Calculated properties

HSE06 gives MgAs$_2$O$_6$ [P-31m, #162] ([11-20] axis strained uniaxially by -2.4%) a lowest zone-center optical phonon frequency (negative if imaginary) of 204.3 cm⁻¹.

MACE-MPA-0 (machine-learned potential) gives In$_2$AlAs$_2$Sb [P3m1, #156] a lowest zone-center optical phonon frequency (negative if imaginary) of 37.73 cm⁻¹.

r2SCAN gives Cd$_4$HgSeTe$_4$ [I-4m2, #119] a lowest zone-center optical phonon frequency (negative if imaginary) of 21.10 cm⁻¹.

PET-OMAD-S (machine-learned potential) gives BeGaAlSe$_4$ [I-4, #82] ((001) in-plane biaxial strain of -0.8%) a lowest zone-center optical phonon frequency (negative if imaginary) of 89.24 cm⁻¹.

HSE06 predicts that LiSi2P3 [Imm2] (+0.75% shear strain between [001] and [100]) has a lowest zone-center optical phonon frequency (negative if imaginary) of 103.3 cm⁻¹.

WC gives LiMoOsAl [F-43m, #216] a lowest zone-center optical phonon frequency (negative if imaginary) of 189.2 cm⁻¹.

SevenNet-0 (machine-learned potential) predicts that Co$_2$AlNi$_2$ [C2/m, #12] has a lowest zone-center optical phonon frequency (negative if imaginary) of 160.9 cm⁻¹.

PBEsol gives Cs$_2$TaNbO$_6$ [Imm2, #44] (remark: doubtful: it relaxed to a cell whose proportions differ from the given one's by over 8%) a lowest zone-center optical phonon frequency (negative if imaginary) of 44.53 cm⁻¹, an average high-frequency dielectric constant of 3.882 and a mean long-wavelength refractive index of 1.970.

optPBE-vdW gives LiThNS [R-3m, #166] a lowest zone-center optical phonon frequency (negative if imaginary) of 89.02 cm⁻¹.

PET-MAD-S 1.6 (machine-learned potential) gives CsRb$_2$AuF$_4$ [Imm2, #44] a lowest zone-center optical phonon frequency (negative if imaginary) of -186.5 cm⁻¹.

PBEsol predicts that Ga$_2$AlAs$_3$ [P3m1, #156] (under 2 GPa) has a lowest zone-center optical phonon frequency (negative if imaginary) of 54.51 cm⁻¹, a direction-averaged lattice contribution to the thermal conductivity at 300 K of 33.31 W/(m K), a κ$_{lat}$ ⊥ c at 300 K of 35.71 W/(m K) and an average lattice thermal conductivity of the isotopically pure crystal at 300 K of 33.78 W/(m K).

HSE06 predicts that VGe2 [I4/mmm] (+5.4% shear strain between [001] and [110]) has a lowest zone-center optical phonon frequency (negative if imaginary) of 168.5 cm⁻¹.

r²SCAN+D3(BJ) predicts that Sc$_2$H$_2$FBr$_3$ [P3m1, #156] has a lowest zone-center optical phonon frequency (negative if imaginary) of 23.06 cm⁻¹.

MACE-MPA-0 (machine-learned potential) gives EuIn2O4I [P4/mmm] a lowest zone-center optical phonon frequency (negative if imaginary) of -63.20 cm⁻¹.

Experiment gives SrTiO3 (Pm-3m) an electronic permittivity of 6.1 (refractive index squared) and a refractive index of 2.49 (average index, visible). Experiment gives SrTiO3 (phase not stated) a size of the birefringence of 0.001 (single crystal, 99% 18O-substituted, ferroelectric, approximate low-temperature maximum, zero field, rotating analyzer). PBEsol gives tetragonal STO a lowest zone-center optical phonon frequency (negative if imaginary) of -66.66 cm⁻¹, an average high-frequency dielectric constant of 6.325, a mean long-wavelength refractive index of 2.515 and a birefringence (n$_e$ − n$_o$) of 0.006.

r2SCAN gives PtAg$_8$ [I4/mmm, #139] a lowest zone-center optical phonon frequency (negative if imaginary) of 89.22 cm⁻¹.

When CeO2 (Fm-3m) is measured, the electronic permittivity is 5.31 (single crystal, transmissivity and reflectivity) and the refractive index is 2.2 (cubic, at 5000 nm). r2SCAN gives ceria (cerium dioxide) [Fm-3m, #225] a lowest zone-center optical phonon frequency (negative if imaginary) of 267.3 cm⁻¹, an average high-frequency dielectric constant of 6.935, a mean long-wavelength refractive index of 2.633 and a birefringence (n$_e$ − n$_o$) of 0.000.

HSE06 gives Y2ScInO [P4/mmm] a lowest zone-center optical phonon frequency (negative if imaginary) of 106.9 cm⁻¹.

PBEsol gives Ba2CaNbO6 [C2/m] a lowest zone-center optical phonon frequency (negative if imaginary) of 45.39 cm⁻¹.

r2SCAN predicts that LaAuSe$_2$ [C2/m, #12] ((001) in-plane biaxial strain of -1%) has a lowest zone-center optical phonon frequency (negative if imaginary) of 41.89 cm⁻¹, an average high-frequency dielectric constant of 7.058 and a mean long-wavelength refractive index of 2.657.

PBEsol gives RuNiCuGa [F-43m, #216] a lowest zone-center optical phonon frequency (negative if imaginary) of 181.7 cm⁻¹, a λ$_{ep}$ of 0.391 and an electronic mean free path at T = 300 K of 5.096 nm.

PBEsol gives LaPtSbO$_6$ [P312, #149] a lowest zone-center optical phonon frequency (negative if imaginary) of 118.7 cm⁻¹, an average high-frequency dielectric constant of 4.965, a mean long-wavelength refractive index of 2.228 and a birefringence (n$_e$ − n$_o$) of -0.230.

LDA predicts that AuNCO [Cmcm] has a lowest zone-center optical phonon frequency (negative if imaginary) of 31.18 cm⁻¹.

PET-OMat-S (machine-learned potential) gives tetragonal LuCoIrGe2 [I-4m2] ((001) in-plane biaxial strain of -0.75%) a lowest zone-center optical phonon frequency (negative if imaginary) of 88.82 cm⁻¹.